DFT results

PBEsol predicts that BaSrW2O8 (space group #119) (remark: without LO-TO splitting) has a highest optical phonon frequency at Γ of 954 cm⁻¹.
r2SCAN+U gives AgCo2F6 (space group P-1) (at 300 K) a lattice thermal conductivity along the a axis of 2.4 W/m-K, a lattice thermal conductivity along the b axis of 3.6 W/m-K and a lattice thermal conductivity along [001] of 3.9 W/m-K.
HSE06 predicts that RbEuI3 (space group #63) has a calculated minimum vertical gap between the valence and conduction bands of 3.14 eV and a calculated band gap including spin-orbit coupling of 2.84 eV.
r2SCAN+rVV10 gives Rb2ReBr2Cl4 (space group I4/mmm) a principal EFG component V_zz at the Cl site of 14.0 ×10²¹ V/m², a η_Q(Cl) of 0.00, a magnitude of C_Q(Cl) of 27.6 MHz and a highest nuclear quadrupole resonance frequency of chlorine of 13.8 MHz.
r2SCAN predicts that Ti4Ta2Nb2W (space group #2) has an unscreened free-carrier plasma energy ħω_p of 4.06 eV, a lowest of the three principal unscreened plasma energies of 3.81 eV, a lowest plasmon frequency of 9.94 eV, a localized surface plasmon resonance quality factor −ε_1/ε_2 at 633 nm of 0.30, a percentage of solar radiation absorbed by an opaque slab of 35 % and a T_vis of a 10 nm film of 29 %.
r2SCAN gives Zr6Ni20P13 (space group #174) a 4d orbital population per Zr atom (occupied states) of 3.3, a band center ε_4d − E_F of occupied Zr states of -3.14 eV, a 3d orbital population per Ni atom (occupied states) of 8.8, a band center ε_3d − E_F of occupied Ni states of -2.64 eV, a 3p orbital population per P atom (occupied states) of 3.8 and a band center ε_3p − E_F of occupied P states of -5.55 eV.
r2SCAN+rVV10 with HSE06 band edges predicts that a H_i center in Cd4ZnTe5 (space group #160) has a ZPL energy for electron capture by the 0 charge state of 1.05 eV, a reorganisation energy λ for electron capture by a centre of charge 0 of 0.59 eV, an average phonon energy ⟨ħω⟩ for electron trapping at a defect of charge 0 of 17 meV, a lower bound on the HR factor for electron capture at charge 0 of 35.5, a classical ΔE_b for nonradiative electron capture at charge 0 of 0.09 eV and an emission maximum assuming radiative electron capture by a center of charge 0 of 0.46 eV.
PBEsol predicts that AuCuIn2Se4 (space group #82) has a minimum optical phonon frequency ω_min at the Γ point (imaginary modes negative) of 17.64 cm⁻¹.
r2SCAN predicts that Fe4Ru8GaSi3 (space group #166) has a shear modulus of elasticity of 133 GPa, an E-modulus of 341 GPa, a Poisson's ratio of 0.28, a density of 9.63 g/cm³, an inverse volume compressibility of 260 GPa and an A^U of 0.08.
PBEsol predicts that Ti3Cd2 (space group #166) (using the Ti3Al2 cell parameters) has a minimum optical phonon frequency ω_min at the Γ point (imaginary modes negative) of 126.1 cm⁻¹.
r2SCAN+rVV10 shifted to the HSE06 gap gives KTlGa2Br8 (space group #148) a static refractive index n(0) of 1.85, an ion-clamped dielectric constant of 3.41, a 589 nm refractive index of 1.89, an optical anisotropy Δn in the long-wavelength limit of 0.003, a double refraction for 589 nm light of 0.002 and an Abbe number V_d of 28.
PBEsol gives Tl2GeSeTe (space group #11) an electron effective mass of 0.20 m_0.
TPSSh gives Hg2MgZnSe4 (space group #5) a calculated energy gap of 1.19 eV.
r2SCAN predicts that BaCu2In (space group #194) has a DOS(E_F) of 0.55 per eV per atom.
r2SCAN gives La8Ir3Pt2 (space group #2) a second-order elastic constant C45 of 0.5 GPa, a second-order elastic constant C46 of -2.4 GPa and a second-order elastic constant C56 of -1.2 GPa.
r2SCAN+U+rVV10 gives CsHgFe2Cl8 (space group #5) a net magnetic moment μ of 0.75 Bohr magnetons per atom.
r2SCAN predicts that Al2SiS (space group #122) has a density of 2.20 g/cm³, an energy relative to the most stable decomposition products of 78 meV atom⁻¹ and a cohesive energy of 4.14 eV/atom.
r2SCAN predicts that Ta3PtN (space group #63) has a principal EFG component V_zz at the N site of -0.59 ×10²¹ V/m², a η_Q(N) of 0.28, a magnitude of C_Q(N) of 0.293 MHz and a highest nuclear quadrupole resonance frequency of nitrogen of 0.241 MHz.
LDA predicts that Cd3Be2Se4Te (space group #160) has a calculated energy gap of 0.00 eV.
r2SCAN+rVV10 gives the monolayer SnS/ZrSiSe interface a W_ad (unrelaxed) of 0.331 J m⁻², a height of the monolayer above the substrate surface of 3.21 Å, a contact work function of 4.89 eV and a vacuum level shift on adding the 2D layer of -0.139 eV.
r2SCAN+rVV10 gives Ba3Pt2As4 (space group C2/m) an ω_p of 2.25 eV, an rms Fermi velocity ⟨v_F²⟩^(1/2) of 3.63 ×10⁵ m/s, an interconnect figure of merit ρλ of 39.5 ×10⁻¹⁶ Ω m², a minimum plasma energy ħω_p of 1.25 eV, a maximum plasma frequency of 2.90 eV and a ρ_0λ along the best axis of 26.0 ×10⁻¹⁶ Ω m².
r2SCAN+U+rVV10 predicts that CsMnInCl6 (space group #149) has a magnetization of 0.20 T.
PBEsol, quasi-harmonic to first order predicts that thortveitite-type Lu2Si2O7 has an orientationally averaged linear TEC α at room temperature (GGA-PBEsol) of 1.9 ppm/K, a mean linear CTE (300–1000 K, PBEsol) of 3.1 ppm/K, a mode-averaged Grüneisen parameter at room temperature calculated with the PBEsol functional of 0.38 and a thermal pressure coefficient αK_T at room temperature (PBEsol) of 0.87 MPa/K. Experiment gives it a linear thermal expansion coefficient of 5.4 10⁻⁶/K (polycrystal, 295 to 1523 K, dilatometry up to 1250 °C).
r2SCAN predicts that Ba2FeCd (space group #160) has a cell volume per atom of 42.0 Å³ per atom.
r2SCAN predicts that Na3MoO3F3 (space group #146) has a heat of formation of -2.67 eV/atom.
r2SCAN gives Zr2Cu2GeSiAs2 (space group P-4m2) an As 4p contribution to N(E_F) in states per eV per As atom of 0.090.
r2SCAN gives SrLaCuN2 (space group #64) a net magnetic moment μ of 0.00 Bohr magnetons per atom.
r2SCAN+rVV10 predicts that CsPO2S (space group #2) has a mean phonon frequency ⟨ω⟩ for Cs atoms of 58 cm⁻¹, a mean phonon frequency ⟨ω⟩ for P atoms of 558 cm⁻¹, a mean phonon frequency ⟨ω⟩ for O atoms of 496 cm⁻¹ and a mean phonon frequency ⟨ω⟩ for S atoms of 236 cm⁻¹.
r2SCAN predicts that Ca2N2S (space group #15) has an electron effective mass along [010] of 0.79 m_0, an electron effective mass in a direction tilted 7 degrees from the a axis of 1.4 m_0 and a m_e* at 7° from the ab-plane normal of 3.2 m_0.
HSE06 gives Heusler Co2FeIn (space group Fm-3m) a minimum optical phonon frequency ω_min at the Γ point (imaginary modes negative) of 178.8 cm⁻¹.
r2SCAN gives Sr2CmSbO6 (space group #14) a formation energy relative to the convex hull of 0.0 meV atom⁻¹, a cohesive energy of 5.52 eV/atom, a density of 7.26 g/cm³, a M_tot of 0.00 μB per formula unit and a ΔH_f (incl. SOC) of -2.811 eV/atom.
HSE06 gives Sn3Ge3Se5Te (space group #99) (under biaxial strain of -0.8% in the (001) plane) a calculated smallest valence-to-conduction band gap at the same k-point of 0.512 eV, an energy relative to the unstrained structure of 1.704 meV atom⁻¹ and a mean in-plane normal stress in the tension-positive convention of -1.213 GPa.